Computed values

According to PBE, hexagonal SnMgK2 (P63/mmc, hexagonal) has a calculated band gap of 0.0 eV. According to a Pourbaix diagram (r2SCAN, with tabulated energies of ions and oxides), Ca2MgAl3 (R-3m) (pH: 7) has a ΔG_pbx (pH 7, 0 V) of 4.46 eV atom⁻¹ and a fraction of atoms, not counting oxygen and hydrogen, that pass into solution or the gas phase at pH 7 and a potential of 0 V of 50 %. At the PBE level, CsAu3AsCl (P3m1) shows a conduction-band effective mass of 0.20 m_0. At the r2SCAN level, monoclinic V3NiS6 (C2/m, monoclinic) shows a maximum atomic magnetic moment μ_max of 1.44 μB, a saturation magnetisation μ_0M_s of 0.21 T and a magnitude of the spin polarisation P at the Fermi energy of 100 %. At the r2SCAN+rVV10 level, tetragonal CrNaN2 (I-42d, tetragonal) shows a density ρ of 3.30 g/cm^3, an energy above the convex hull of competing phases of 78 meV atom⁻¹, a cohesive energy per atom of 4.14 eV atom⁻¹ and a density of states at the Fermi level of 0.28 per eV per atom. According to HSE06@PBE, α-lithium aluminium oxide (+1.6% biaxial strain in the (11-20) plane, other dimensions held) has a calculated band gap of 7.9 eV. At the vdW-DF-cx level, orthorhombic AuAgCl2 (Pccm, orthorhombic) shows a mean atomic volume of 24 Å^3/atom. At the r2SCAN+D4 level, orthorhombic ordered Ge0.5Si0.5F4 (Amm2, orthorhombic) shows a magnetic moment per atom of 0.0 μB/atom. According to r2SCAN, orthorhombic BeV3N (Cmcm, orthorhombic) has a density ρ of 5.60 g/cm^3, an energy above the convex hull of competing phases of -18 meV atom⁻¹, a cohesive energy per atom of 5.27 eV atom⁻¹ and a density of states at the Fermi level of 0.47 per eV per atom. According to PBEsol, a two-dimensional (2D) nanosheet of Pt2SnSSe5 (+1% uniaxial strain in its plane, at right angles to a shortest lattice vector) (remark: doubtful) has an E_vac − E_VBM of 5.6 eV. According to r2SCAN, Be6CN3 (R-3) has a formation energy of -0.7 eV atom⁻¹. According to linear response in PBEsol, hexagonal CoMoP2 (P63/mmc, hexagonal) has an electron-phonon coupling constant of 0.50. At the r2SCAN+rVV10 level, trigonal InGe2SbTe5 (P3m1, trigonal) shows a magnetic moment per atom of 0.0 μB/atom. At the r2SCAN level, orthorhombic IrNbSi (Pnma, orthorhombic) shows a density ρ of 11.72 g/cm^3, an energy above the convex hull of competing phases of -209 meV atom⁻¹, a cohesive energy per atom of 7.01 eV atom⁻¹ and a density of states at the Fermi level of 0.19 per eV per atom. At the r2SCAN level, orthorhombic BiCaK (Pnma, orthorhombic) shows a density ρ of 4.20 g/cm^3, an energy above the convex hull of competing phases of -76 meV atom⁻¹ and a cohesive energy per atom of 2.62 eV atom⁻¹. At the PBEsol level, orthorhombic Na2Si2O5 (disodium disilicate) (Ccc2, orthorhombic) shows a mean atomic volume of 14 Å^3/atom. In the lab, Na2Si2O5 (P21/c) shows a volume of 13.64 Å³/atom (diffraction). At the PBEsol level, trigonal Ti2CF2 (P-3m1, trigonal) shows a formation energy of -2.3 eV atom⁻¹. According to r2SCAN, tetragonal SnPt2Lu2 (P42/mnm, tetragonal) (no spin) has a density ρ of 13.72 g/cm^3, a cohesive energy per atom of 5.85 eV atom⁻¹ and a density of states at the Fermi level of 0.42 per eV per atom. At the PET-MAD-S 1.6 (machine-learned potential) level, hexagonal IrRuGe (P63/mmc, hexagonal) (remark: without LO-TO splitting) shows a top zone-centre optical mode of 266 cm^-1. At the r2SCAN level, rock-salt LaSe (Fm-3m) shows an electrical resistivity of a square nanowire 8 nm wide at 300 K (r2SCAN) of 34.6 μΩ cm. According to PET-OMAD-S (machine-learned potential), rhombohedral RbInSe2 (rubidium indium selenide) (R-3m, rhombohedral) has a VRH shear modulus G of 17.67 GPa, a Hill Young's modulus EH of 46.04 GPa, a c11 of 61.20 GPa, a c12 of 30.90 GPa, a c13 of 24.31 GPa and a c33 of 68.23 GPa. At the PBEsol+DMFT at 600 K with J = 0.9 eV and a fixed double counting, paramagnetic level, cubic CuMn12Lu10C18 (I-43m, cubic) (j: 0.9, double counting: fixed, kelvin: 600) shows a paramagnetic DMFT band gap of 0.0 eV, a DMFT mass enhancement of 1.5, an electronic specific heat coefficient γ per formula unit from dynamical mean-field theory of 66.1 mJ/(mol K²), a largest screened local moment along one axis from paramagnetic DMFT of 0.4 μB and a largest equal-time local moment along one axis in DMFT of 2.05 μB. According to r2SCAN, Th2CoIrSi2 (Cm) has a maximum atomic magnetic moment μ_max of 0.81 μB, a saturation magnetisation μ_0M_s of 0.00 T, a magnitude of the spin polarisation P at the Fermi energy of 0.0 % and an energy of the lowest non-ferromagnetic order relative to the ferromagnetic state of -11 meV per magnetic atom. According to PBE, trigonal AlBP2 (P3m1, trigonal) (-0.5% biaxial strain in the (11-20) plane) has a mean atomic volume of 16 Å^3/atom.